Calculated properties

Within PBEsol+DMFT, cubic perovskite BaNbO3 (space group Pm-3m) (at 12 GPa) is found to have an electronic specific-heat coefficient γ of 3.885 mJ/(mol K²). A15 V3As was studied in PBEsol+DMFT, where its electronic specific-heat coefficient γ equals 4.840 mJ/(mol K²). Within PBEsol+DMFT, rutile-type RuO2 (-0.75% (001) biaxial strain) is found to have an electronic specific-heat coefficient γ of 12.378 mJ/(mol K²). In the lab, RuO2 (P42/mnm) shows a Sommerfeld coefficient of 5.13 mJ/(mol K²) (from 1.1 to 10 K, from the heat capacity, on a single crystal). Within PBEsol+DMFT, Os3Nb (space group Pm-3m) is found to have an electronic specific-heat coefficient γ of 9.980 mJ/(mol K²).